Calculated properties

tetragonal calcium titanate / GW (G0W0@r2SCAN) / computed bandgap energy 4.1 eV; vs measured: CaTiO3 (Pnma): band gap 3.49 eV
VFeSb (F-43m), +0.5% uniaxial strain along [001] / GW (G0W0@PBEsol) / computed bandgap energy 0.4 eV
Y₂ZnRuO₆ (P2₁/c) / r2SCAN meta-GGA / computed bandgap energy 0.5 eV
CsPbI₂Br (Pnma), based on the r²SCAN-rVV10 crystal structure / DD-r2SCANH with spin-orbit coupling / computed bandgap energy 1.9 eV
KBaSbO4 (I4mm) / HSE06 hybrid DFT / computed bandgap energy 3.8 eV
La₃Te₅ (P6₃/mcm) / HSE06 hybrid DFT / computed bandgap energy 0.0 eV
CeAu2ZnGe (I4mm) / r2SCAN meta-GGA / computed bandgap energy 0.0 eV
UFeB₄ (Pbam) / r2SCAN meta-GGA / computed bandgap energy 0.0 eV
WHf₂S₂Se₄ (C2) / HSE06 hybrid DFT / computed bandgap energy 0.0 eV
HfTi₂N₃ (P2₁/m) / HSEsol / computed bandgap energy 0.0 eV
PbGe8C (R3m) / v2-sregTM / computed bandgap energy 0.0 eV
Y₃ReO₈ (P2₁/c) / HSE06 hybrid DFT / computed bandgap energy 3.0 eV
ScSiH (Cmcm) / HSE06 hybrid DFT / computed bandgap energy 0.0 eV
moganite (silica), uniaxial strain ∥ [100]: +3% / DFT-LDA / computed bandgap energy 5.6 eV; vs measured: unstrained SiO2 (phase not stated): band gap 9.0 eV (indirect)
CaPt₃P (I4mm) / HSE06 hybrid DFT / computed bandgap energy 0.0 eV; vs measured: CaPt3P (antiperovskite-based tetragonal, P4/nmm): band gap 0 eV (a metal, no gap)
Al4GeC4 (Pnnm) / HSE06 hybrid DFT / computed bandgap energy 1.7 eV
ordered Cd₀.₈Zn₀.₂S₀.₈Te₀.₂ (C2) / SCAN0 / computed bandgap energy 2.1 eV
4H-SnS2 (P63mc) / r2SCAN+rVV10 / computed bandgap energy 1.6 eV; vs measured: band gap 2.22 eV (4-layer polytype, optical absorption)
FePS₃ (iron phosphorus trisulfide) (C2/m) / DFT (PBE) / computed bandgap energy 0.6 eV
B₂NP (P4̄m2), (001) plane strained biaxially by +0.8% / HSE06@PBE / computed bandgap energy 1.3 eV
SrHf₁₅Ti₁₆Al₁₆ (P3̄m1) / r2SCAN meta-GGA / computed bandgap energy 0.0 eV
PbZrS₃ (Pnma) / HSE06 hybrid DFT / computed bandgap energy 2.0 eV
K₂HF (R3̄m) / HSE06 hybrid DFT / computed bandgap energy 4.7 eV
Fe4Co8Ga3Ge (R-3m) / r2SCAN meta-GGA / computed bandgap energy 0.0 eV
K₂La(NO₃)₅·2H₂O (Fdd2) / HSE06 hybrid DFT / computed bandgap energy 5.6 eV
CuFe2Au2F14 (P-1) / r2SCAN+rVV10 / computed bandgap energy 1.0 eV
Mg₂Ga₂Se₄S (P3̄m1) / HSE06 hybrid DFT / computed bandgap energy 1.6 eV
SiGe (37.3% Ge) (Fd3̄m), random mixed crystal / HSE06 hybrid DFT / computed bandgap energy 1.1 eV
Fe₂RbSe₂ (I4/mmm) / HSE06 hybrid DFT / computed bandgap energy 0.0 eV
6H-perovskite Ba₃LaIr₂O₉ / HSE06 hybrid DFT / computed bandgap energy 0.2 eV
Y₃CuGeS₇ (P6₃) / HSE06 hybrid DFT / computed bandgap energy 2.9 eV; vs measured: band gap 2.12 eV (hexagonal, approximate value)
Mg₂Ag₂In, slab cut parallel to the (100) plane, around 8 Å in thickness, indices relative to the ordered structure's axes, outermost Ag exchanged for Hg / HISS / computed bandgap energy 0.0 eV